DFT results

Pd2Pt3Rh3 [C2/m, monoclinic] by r²SCAN => formation energy 0.0 eV per atom
Cu2PdSi [I-4m2, tetragonal] by r²SCAN => ρλ product along the least favorable axis 8.03 ×10⁻¹⁶ Ω m²
As2Au [Pa-3, cubic] by r²SCAN => 400–700 nm absorption cross section per volume of a sphere in water in the small-particle limit 12 μm²/μm³, 700–1350 nm absorption cross section per volume of a sphere in water in the small-particle limit 5.7 μm²/μm³
perovskite KMgF3 [Pm-3m] by revPBE+D3 => atomic volume 13 Å3/atom; vs lab value: volume = 12.70 Å³/atom (diffraction)
ilmenite-type ZnSnO3 [R-3], +3.6% uniaxial strain along [0001] by LDA => calculated bandgap energy 1.5 eV; vs lab value: unstrained ZnSnO3 (R-3): band gap = 3.7 eV (powder, optical absorption)
MgNb2O6 [Pbcn] by r²SCAN => B0 150 GPa
amorphous Si17Te83 by r²SCAN+rVV10 (remark: a learned potential made the glass; this method failed its lab check; its conductivities tend to be low) => diffuson thermal conductivity (Allen-Feldman) at 300 K 0.116 W/(m K), thermal diffusivity α at 300 K 0.107 mm²/s
AsIn3P2 [Cc, monoclinic], As monovacancy by r²SCAN+rVV10 with HSE06 band edges (remark: further charges may be stable) => (+1/−1) level relative to the valence band maximum 0.69 eV, (+1/−1) level's depth below the conduction band minimum 0.38 eV
Ga2IrSc [Cmcm, orthorhombic] by r²SCAN => bare plasma frequency ωpl 4.80 eV, root mean square (RMS) electron velocity on the Fermi surface 5.23 ×10⁵ m/s, electrical resistivity times electron MFP 11.8 ×10⁻¹⁶ Ω m², ħω_p,min 4.41 eV, max. plasma freq. 5.35 eV, ρλ product along the best axis 9.84 ×10⁻¹⁶ Ω m²
InS4Tl2U [P2/m, monoclinic] by r²SCAN+rVV10 => magnetization 0.16 T, spin polarization P at the Fermi energy 39 %
Ir3La2RhSi4 [P-4m2, tetragonal] by r²SCAN => electric field gradient Vzz at La -7.03 ×10²¹ V/m², (Vxx − Vyy)/Vzz at the La site 0.14, magnitude of CQ(La) 35.0 MHz, highest-frequency La NQR line 7.49 MHz, electric field gradient Vzz at Rh -4.19 ×10²¹ V/m², (Vxx − Vyy)/Vzz at the Rh site 0.00
CuPdS6 [P-1, triclinic] by HSE => calculated bandgap energy 0.0 eV
Li2C2O4 [P21/c] by r²SCAN => conduction-band Fröhlich electron–phonon coupling constant 9.89, average LO phonon energy 50 meV
baddeleyite (zirconium(IV) oxide), Ge replacing Zr adjacent to N replacing O by HSE (remark: the host may rearrange around Ge_Zr–N_O(+7); Ge_Zr–N_O(+7) may not be converged) => metastable (+7/+6) level relative to the valence band maximum 1.12 eV, metastable (+7/+6) level's depth below the conduction band minimum 4.08 eV
alpha-quartz GeO2 [P3121], Mg on Ge's site by HSE (remark: the host may rearrange around Mg_Ge(+2); another spin is within 0.1 eV) => defect magnetic moment μ in the q = +2 state 4 μ_B
disodium hexachloropalladate [R-3, rhombohedral] by HSE06+D3(BJ) => atomic volume 22 Å3/atom